{"compound": "RaThHg2Tl2", "space_group": "P-6m2", "method": "PBEsol", "net magnetic moment μ [μB per atom]": 0.00}
{"compound": "F3 K1 Li2", "space_group": "I4/mmm, no. 139", "system": "(100) surface plane, 3.8 Å film", "method": "PET-MAD-S 1.6 (machine-learned potential)", "surface energy σ [J m-2]": 0.52}
{"compound": "cubic GaAs(110)/cubic BeS(110) stack", "method": "r2SCAN+rVV10", "work of interfacial separation [J m-2]": 0.183, "shortest nearest-neighbor distance across the interface [Å]": 3.44, "interface dipole Δ [eV]": 0.0227}
{"compound": "ZrTiSbAs", "space_group": "P-3m1", "method": "r²SCAN", "mean ε2 over 800–2500 nm (interband only, no Drude term)": 33}
{"compound": "Cd1 Ga4 S1 Sb4", "space_group": "R3m, no. 160", "system": "electrons as charge carriers", "method": "HSE06+SOC", "maximum PF/τ at 300 K with a Seebeck coefficient of at least 100 μV/K in magnitude [×10¹⁰ W/(m K² s)]": 0.96}
{"compound": "cubic Na2MoO4", "method": "r²SCAN", "ΔHf [eV per atom]": -2.24, "experiment": "formation enthalpy -1466 kJ/mol (powder, 298.15 K, solution calorimetry in NaOH solution)"}
{"compound": "Bi2 Hf1 O6 Pb1", "space_group": "R3, no. 146", "method": "MACE-MPA-0+D3(BJ) (machine-learned potential)", "elastic stiffness constant C44 [GPa]": 27.92, "Poisson's ratio νH in the Hill approximation": 0.406, "longitudinal sound velocity vl (polycrystalline) [km s⁻¹]": 3.290, "aggregate shear-wave velocity VS [km s⁻¹]": 1.312, "ΘD (elastic) [K]": 176.6}
{"compound": "RbKTiCl6", "space_group": "P312", "method": "r2SCAN+rVV10 shifted to the HSE06 gap", "long-wavelength index of refraction": 1.74, "electronic part of the relative permittivity (εel)": 3.03, "real part of the complex refractive index at 589 nm": 1.81, "long-wavelength Δn": 0.006, "589 nm birefringence": 0.015, "V-number": 13}
{"compound": "(NH4)2MgF4", "space_group": "P21/c", "method": "r2SCAN+rVV10", "elastic stiffness C46 [GPa]": -2.7}
{"compound": "Ni1 Rh2 Sb1", "space_group": "P4/mmm, no. 123", "method": "r2SCAN+SOC", "orbital magnetic moment of nickel with spins along c [μB]": 0.029}
{"compound": "Cs2NiAuBr6", "space_group": "I4/mmm", "method": "r2SCAN+U+rVV10 shifted to the HSE06 gap", "long-wavelength index of refraction": 2.44, "electronic part of the relative permittivity (εel)": 5.95, "real part of the complex refractive index at 589 nm": 3.41, "long-wavelength Δn": 0.489, "589 nm birefringence": 1.194, "direct-transition absorption onset at α = 1 × 10⁴ cm⁻¹ [eV]": 1.65}
{"compound": "K1 Nb2 O6 Rb1", "space_group": "Amm2, no. 38", "system": "2 + 2 superlattice", "method": "HSE06", "remark": "doubtful", "directionally averaged hole effective mass (harmonic mean) [m_0]": 1.561}
{"compound": "α-SnS", "space_group": "Pnma", "system": "electrons", "method": "r2SCAN+SOC", "remark": "The undoped crystal's own electrons and holes change the coefficient by 10 μV/K or more up to 10¹⁸ per cm³ at 900 K, and the second set's often at heavier doping and lower temperature too. Those values hang on the gap, and on giving electrons and holes the same relaxation time. r2SCAN usually makes a gap too narrow. HSE06 gives these bands a gap of 1.17 eV", "thermopower S with 1e+18 carriers/cm³ at 900 K [μV/K]": -569, "thermopower S with 1e+19 carriers/cm³ at 900 K [μV/K]": -398, "thermopower S with 1e+20 carriers/cm³ at 900 K [μV/K]": -228, "thermopower S with 1e+21 carriers/cm³ at 900 K [μV/K]": -110}
{"compound": "Heusler Rh2CuSn", "method": "r²SCAN", "modulus of rigidity (G) [GPa]": 72, "Young's modulus of elasticity [GPa]": 194}
{"compound": "Co2 Ge3 Y3", "space_group": "Cmcm, no. 63", "method": "r²SCAN", "centroid of the Y-projected phonon DOS [cm^-1]": 143, "centroid of the Co-projected phonon DOS [cm^-1]": 166, "centroid of the Ge-projected phonon DOS [cm^-1]": 168}
{"compound": "cubic La2O3(110)/monoclinic LaTaO4(100) interface", "method": "r2SCAN+rVV10 with HSE06 band edges", "barrier height for holes going from La2O3 to LaTaO4 [eV]": 0.365, "barrier height for electrons going from LaTaO4 to La2O3 [eV]": 0.276}
{"compound": "Be2 Mg1 S3", "space_group": "Cc, no. 9", "system": "Be_Mg", "method": "r2SCAN with HSE06 band edges", "E(+/0) - E_VBM [eV]": 0.15, "donor ionization energy (+/0) [eV]": 3.96}
{"compound": "F1 O2", "space_group": "Cm, no. 8", "method": "r2SCAN+rVV10", "ΔHf [eV per atom]": -0.10}
{"compound": "Ca1 Co4 P4 Y1", "space_group": "P4/mmm, no. 123", "method": "r²SCAN", "free-carrier plasma energy without interband screening [eV]": 4.05, "unscreened plasma energy (minimum over polarisation directions) [eV]": 3.80, "energy of the lowest-lying plasmon [eV]": 18.65, "absorptance averaged over the solar spectrum in the opaque limit [%]": 50, "luminous transmittance of a 10 nm thick film [%]": 31, "spectral extent of optical hyperbolicity [eV]": 0.00}
{"compound": "Mo1 S2 Se2 W1", "space_group": "P-6m2, no. 187", "system": "Se_S, in the growth that favours it most", "method": "r2SCAN+rVV10 with HSE06 band edges", "ΔEf(q = 0) with the Fermi energy at the VBM [eV]": -0.06}
{"compound": "PbMgO3", "space_group": "R3c", "method": "r²SCAN", "Mg–O nearest-neighbor distance [Å]": 2.06, "Pb–O nearest-neighbor distance [Å]": 2.13}
{"compound": "Au2 Mg3 Pd1 Sc3", "space_group": "P-62m, no. 189", "method": "r²SCAN", "calculated band gap in the presence of spin-orbit coupling [eV]": 0.00}
{"compound": "Ca1 H6 Ir1 K1", "space_group": "F-43m, no. 216", "method": "r²SCAN", "mean Bader basin volume V_Bader of K [Å³]": 17.3, "mean Bader basin volume V_Bader of Ca [Å³]": 14.7, "mean Bader basin volume V_Bader of Ir [Å³]": 19.5, "mean Bader basin volume V_Bader of H [Å³]": 9.1}
{"compound": "Mo2In3Sb", "space_group": "Fmm2", "method": "r²SCAN", "ΔHf [eV per atom]": 0.11}
{"compound": "As2 Au3 Cs1 K2", "space_group": "R-3m, no. 166", "method": "r2SCAN+rVV10", "electron occupation of the 5p subshell per cesium atom": 6.0, "centre of gravity of the occupied Cs 5p states with respect to the top of the valence band [eV]": -9.25, "electron occupation of the 3p subshell per potassium atom": 6.0, "centre of gravity of the occupied K 3p states with respect to the top of the valence band [eV]": -14.56, "electron occupation of the 5d subshell per gold atom": 9.7, "centre of gravity of the occupied Au 5d states with respect to the top of the valence band [eV]": -3.73}
{"compound": "ThSb2", "space_group": "P4/nmm", "method": "r2SCAN+rVV10", "ΔHf [eV per atom]": -0.93}
{"compound": "hexagonal WC(11-20) on an orthorhombic ScAlN2(100) [wurtzite (11-20)] substrate, fit 2", "method": "r2SCAN+rVV10 with HSE06 band edges", "remark": "this method failed a lab check: a barrier's change between two metals on one substrate", "ΦBn [eV]": 1.91, "ΦBp [eV]": 2.30}
{"compound": "Zr6Pt7Al16", "space_group": "Fm-3m", "method": "r²SCAN", "superconducting gap Δ [meV]": 0.20, "relative variation of the superconducting energy gap Δ [%]": 73, "London magnetic penetration depth [nm]": 89, "coherence length ξ [nm]": 250, "electronic specific heat coefficient γ including electron-phonon enhancement [mJ/(K² mol of formula units)]": 37, "spin-summed density of states at the Fermi energy [per eV per atom]": 0.35}
{"compound": "monoclinic TbNbO4", "method": "HSE06", "remark": "4f levels left out", "calculated Eg^dir [eV]": 5.37}
{"compound": "Hf3 O8 Pb1", "space_group": "Immm, no. 71", "system": "-1% biaxial strain in the (001) plane", "method": "PBEsol", "minimum optical phonon frequency ω_min at the Γ point (imaginary modes negative) [cm^-1]": 42.81, "ε∞ (isotropic average)": 5.250, "long-wavelength index of refraction (isotropic average)": 2.291}
{"compound": "Ge1 La1 Mn1", "space_group": "Pmmn, no. 59", "system": "spins up-up-down-down", "method": "r2SCAN+SOC", "density of states within about 0.4 eV of the Fermi energy [states/eV per atom]": 0.769, "maximum site-projected spin moment [μB]": 3.336, "maximum absolute local orbital moment [μB]": 0.002, "experiment": "Ge1 La1 Mn1 (P4/nmm): ordered moment 2.41 μB (for Mn, 280 K, neutron powder diffraction)"}
{"compound": "Ag3 S1 Se3 V1", "space_group": "R3m, no. 160", "system": "electrons as charge carriers", "method": "r2SCAN+SOC", "remark": "The undoped crystal's own electrons and holes change the coefficient by 10 μV/K or more up to 10¹⁹ per cm³ at 600 K and up to 10²⁰ at 900 K, and the second set's often at heavier doping and lower temperature too. Those values, of which some even have their sign reversed, hang on the gap, and on giving electrons and holes the same relaxation time. r2SCAN usually makes a gap too narrow. HSE06 gives these bands a gap of 1.53 eV; The electrons are so heavy that they may hop rather than move in bands, which the calculation assumes", "thermopower S with 1e+18 carriers/cm³ at 300 K [μV/K]": -821, "thermopower S with 1e+19 carriers/cm³ at 300 K [μV/K]": -623, "thermopower S with 1e+20 carriers/cm³ at 300 K [μV/K]": -425, "thermopower S with 1e+21 carriers/cm³ at 300 K [μV/K]": -228}